## CsFe3O4 (space group I41/amd)
r2SCAN+U results
theoretical least direct gap: 2.43 eV

## Zr2Os3Al (space group P6_3/mmc)
r²SCAN results
density: 12.93 g/cm³
energy above competing phases: 71 meV/atom
cohesive energy: 7.06 eV/atom
states at Fermi level: 0.85 per eV per atom

## Cs3LaCl6 (space group Fm-3m)
r2SCAN+rVV10 results
lowest optical vibration at Γ: -60 cm⁻¹
highest vibration at Γ, with the longitudinal shift: 282 cm⁻¹

## Be3Ti5Ta2N9 (space group R3m)
PBE results
density: 7.20 g/cm³
energy above competing phases: 29 meV/atom
cohesive energy: 6.73 eV/atom
states at Fermi level: 0.28 per eV per atom

## BiSbTe3 (space group R3m), 2D sheet, 2-layer slab
PBE+D3(BJ) results
cleavage energy: 0.47 J/m2

## Ir3SbS4 (space group Cc)
HSE06 results
theoretical least direct gap: 1.62 eV

## K3Zn(NO3)Cl4 (space group Pnma)
r2SCAN+rVV10 results
energy of formation: -1.62 eV/atom

## Zr3NbO (space group Pm-3m)
r²SCAN results
density: 7.03 g/cm³
energy above competing phases: 96 meV/atom
cohesive energy: 6.39 eV/atom
states at Fermi level: 0.54 per eV per atom

## ThFe2P2 (space group I4/mmm)
r²SCAN results
shear modulus: 90 GPa
Young's modulus: 217 GPa

## β′-AuZn, at 10 GPa
PBE results
volume: 15.1 Å³/atom
expt.: AuZn (Pm-3m) at ambient pressure: volume 15.48 Å³/atom (diffraction)

## Cs3K2ThP3 (space group C2/m)
r2SCAN+rVV10 results
density: 3.85 g/cm³
energy above competing phases: -8 meV/atom
cohesive energy: 3.06 eV/atom

## ZnAs (space group F-43m)
r2SCAN+rVV10 results
width of the clear window above the lowest plasmon: 0.00 eV
width of the hyperbolic range of photon energy: 0.00 eV
chroma C*: 20
lightness L*: 90
redness a*: -4
yellowness b*: 20

## NiZr4S8 (space group C2/m), j: 0.2, double counting: fixed, kelvin: 600
PBEsol+DMFT at 600 K with J = 0.2 eV and a fixed double counting results
magnetic ions' share of the states at the poorer edge of the gap by DMFT, taken as 0 if there is no gap or a wide band sets it: 0.0 %

## KPtAs (space group P-6m2)
r²SCAN results
energy of formation: -0.52 eV/atom

## LiLaAu2P2 (space group P-3m1)
r²SCAN results
density: 8.68 g/cm³
energy above competing phases: 16 meV/atom
cohesive energy: 4.08 eV/atom
states at Fermi level: 0.07 per eV per atom

## K2AuAs (space group Cmcm)
HSE06 with spin-orbit coupling results
excess of the least direct gap over the band gap by HSE06 with spin-orbit coupling: 0.04 eV
narrowing of HSE06's band gap by spin-orbit coupling: 0.09 eV

## ZrBe2 (space group P6/mmm)
r²SCAN results
net moment: 0.00 μB/atom

## Cs2AgScI6 (space group Fm-3m)
r2SCAN+rVV10 results
density: 4.86 g/cm³
energy above competing phases: 21 meV/atom
cohesive energy: 3.13 eV/atom

## RbNa2AuSi4 (space group Pmmn)
r2SCAN+rVV10 results
density: 3.67 g/cm³
cohesive energy: 3.42 eV/atom

## BrClO4 (space group P2_1)
r2SCAN+D4 results
density: 2.70 g/cm³
energy above competing phases: 256 meV/atom

## Y3Pd20Si6 (space group Fm-3m)
r²SCAN results
density: 9.33 g/cm³
energy above competing phases: -38 meV/atom
cohesive energy: 5.05 eV/atom
states at Fermi level: 0.44 per eV per atom

## NbP2 (space group C2/m)
PBEsol results
shear modulus (Hill average): 110.4 GPa
Young's modulus (Hill average): 271.4 GPa
Poisson's ratio (Hill average): 0.229
longitudinal speed of sound in a polycrystal: 7.558 km/s
transverse speed of sound in a polycrystal: 4.483 km/s
elastic Debye temperature: 591.6 K

## AgCrF6 (space group R-3)
r2SCAN+U results
energy of formation: -2.14 eV/atom

## LiHfNSe (space group Pmmn)
r2SCAN+rVV10 results
density: 6.96 g/cm³
energy above competing phases: 7 meV/atom